## Mg3RhCu2 in P4/mmm
r2SCAN results
shear modulus: 46.7 GPa
tensile modulus: 119 GPa
Poisson's ratio: 0.28
ρ_calc: 5.56 g cm⁻³
hydrostatic bulk modulus: 88.7 GPa
A^U: 1.5

## As2Se2S in C2/m, monoclinic
r2SCAN+rVV10 results
DOS-weighted average of E − E_VBM over occupied S 3p states: -3.16 eV

## Sc5Ni2As in I4/mcm, tetragonal
r2SCAN results
maximum ρλ over the transport axes: 47.4 ×10⁻¹⁶ Ω m²

## SrCl2 in Pnnm, on the lattice of CaCl2
PBEsol+D3 results
theoretical E_gap: 5.40 eV
experimental value: unstrained SrCl2 (Fm-3m): band gap = 7.5 eV

## β-Mn2V2O7
MN15 results
volume per atom: 12.7 Å³ per atom
experimental value: volume = 12.85 Å³/atom (diffraction)

## Tl3Bi3PaSe8 in R-3m, rhombohedral
r2SCAN+rVV10 results
enthalpy of formation: -0.71 eV atom⁻¹

## Ba4Rh in Cmmm, orthorhombic
r2SCAN+rVV10 results
energy above the convex hull: 0.0 meV per atom
cohesive energy of the solid: 3.12 eV atom⁻¹
ρ_calc: 4.28 g cm⁻³

## LiSi2N3 in Cmc21, interstitial Si
r2SCAN with HSE06 band edges results
ZPL energy for electron capture by the +2 charge state: 3.45 eV
relaxation energy for electron capture in charge state +2: 1.76 eV
mean phonon energy of the q → q − 1 electron-capture transition with q = +2: 53 meV
lower bound on the HR factor for electron capture at charge +2: 33.4
configuration-coordinate crossing-point barrier for electron capture by the +2 charge state: 0.41 eV
emission peak energy for radiative electron capture in charge state +2: 1.69 eV

## La2HfO5 in Pnma, orthorhombic
HSE06 results
enthalpy of formation: -3.61 eV atom⁻¹

## Sr2Au3Ga4Al in P-4m2
r2SCAN results
remark: metallic, and in good metals electrons carry most of the heat
transverse speed of sound: 1.76 km s⁻¹
average speed of sound: 1.98 km s⁻¹
Debye temperature: 213 K
minimum lattice contribution to the thermal conductivity: 0.52 W/(m K)

## YMn2Cu in R3m, rhombohedral, on the lattice of YMn2Zn
AM05 results
remark: doubtful: a missing or small moment may come from starting with too little spin, or none
mean density of states in a window of roughly ±0.2 eV centred on E_F: 0.579 states/eV per atom
⟨v_F⟩: 1.751 10⁵ m/s
highest spin moment of any atom: 0.000 μ_B

## jadeite (NaAlSi2O6) in C2/c, monoclinic, p-type transport
r2SCAN + SOC results
remark: The holes are so heavy that they may hop rather than move in bands, which the calculation assumes
Seebeck coefficient α for a doping density of 1e+18/cm³ at 300 K: 727 uV/K
Seebeck coefficient α for a doping density of 1e+19/cm³ at 300 K: 529 uV/K
Seebeck coefficient α for a doping density of 1e+20/cm³ at 300 K: 336 uV/K
Seebeck coefficient α for a doping density of 1e+21/cm³ at 300 K: 172 uV/K

## LaBiS3 in P21/c, monoclinic
r2SCAN results
net magnetic moment μ: 0.00 μB per atom

## BaGa2Te4 in I422, tetragonal
r2SCAN+rVV10 results
volume per atom: 34.8 Å³ per atom

## Bi2WO6 in Pbcn
r2SCAN results
ρ_calc: 9.19 g cm⁻³
E_hull (compound itself excluded from the hull): 40 meV per atom
cohesive energy of the solid: 5.09 eV atom⁻¹
experimental value: Bi2WO6 (Pca21): density = 9.5 g/cm³

## Ce3NpZr2N6 in C2/m, monoclinic
r2SCAN results
net magnetic moment μ: 0.00 μB per atom

## MgIr2Ga in Fm-3m, cubic
r2SCAN results
volume-specific absorption cross-section σ_abs/V of a small sphere in H₂O (400–700 nm): 18 μm²/μm³
volume-specific absorption cross-section σ_abs/V of a small sphere in H₂O (700–1350 nm): 10 μm²/μm³

## BaBi2O4 in C2/m, monoclinic, Bi on the Ba site
r2SCAN+rVV10 with HSE06 band edges results
remark: further charges may be stable
number of unpaired electrons (q = +3): 0.00
number of unpaired electrons (q = +2): 1
number of unpaired electrons (q = +1): 0.00

## FePd9Ag2 in P4/mmm, tetragonal
r2SCAN results
average Bader charge of Fe: 0.88 e
average Bader charge of Pd: -0.13 e
average Bader charge of Ag: 0.15 e

## Co7Pt in Fm-3m, cubic
r2SCAN results
reflectance (λ = 450 nm): 61 %
reflectance (λ = 550 nm): 62 %
reflectance (λ = 633 nm): 63 %
reflectance (λ = 650 nm): 64 %

## amorphous Hf62Zr38 oxide
r2SCAN+rVV10 results
remark: a learned potential made the glass
amorphous limit of thermal conductivity (Cahill–Pohl) at 300 K: 0.95 W/(m K)
Cahill-Pohl lower limit to the thermal conductivity at high T: 1.1 W/(m K)
longitudinal wave velocity: 5.04 km s⁻¹
S-wave velocity: 2.61 km s⁻¹

## ZnRuS4 in P21/c, monoclinic
HSE06 results
volume per atom: 16.0 Å³ per atom

## La3YBi4 in Cmmm, orthorhombic, +4.5% shear strain between [100] and [001]
HSE06 results
lowest Γ-point phonon frequency excluding acoustic modes (imaginary reported as negative): 45.41 cm-1

## CeAgNSe in P4/nmm, tetragonal
r2SCAN shifted to the HSE06 gap results
theoretical offset of the absorption onset above the band gap: 0.07 eV
E_onset (direct absorption, α = 10/μm): 2.04 eV
α at 589 nm (direct transitions only): 12 per μm
theoretical maximum power conversion efficiency of a 0.5 μm thick solar cell from direct absorption: 28.3 %

## Zn2SnGeP4 in I-4
r2SCAN + SOC results
900 K conductivity-to-relaxation-time ratio (undoped): 0.0023 ×10¹⁸ per Ω m s

## Nb8Mo in I4/mmm, tetragonal
r2SCAN results
remark: metallic, and in good metals electrons carry most of the heat
ratio of bulk modulus to shear modulus: 11.3
v_l: 4.82 km s⁻¹
transverse speed of sound: 1.36 km s⁻¹
average speed of sound: 1.55 km s⁻¹
Debye temperature: 177 K
minimum lattice contribution to the thermal conductivity: 0.62 W/(m K)

## Ti3Sn in P4/mmm
HSE06 results
enthalpy of formation: -0.28 eV atom⁻¹

## Cd6HgS6Se in R3m, rhombohedral
Stillinger-Weber (force field) results
elastic stiffness c44: 33.80 GPa
Poisson's ratio (Voigt–Reuss–Hill average): 0.247
v_L (polycrystal): 4.517 km s⁻¹
transverse sound velocity v_t of the polycrystalline aggregate: 2.619 km s⁻¹
Debye temperature Θ_D from the average sound velocity: 294.9 K

## KNaPuF6 in P-31c, trigonal
r2SCAN+U results
saturation magnetisation μ_0M_s: 0.28 T

## CoPt2Al4 in R-3m, rhombohedral
r2SCAN results
bulk modulus: 158 GPa

## TaNb2MoS8 in P1, triclinic, Sb substituting for Nb (site 2 of 2), 1 in 4
PBEsol results
remark: doubtful: it includes the strain energy of another functional's geometry
ΔE_sub: 5.18 eV

## CuAu5 in Cmmm
r2SCAN results
bulk modulus: 154 GPa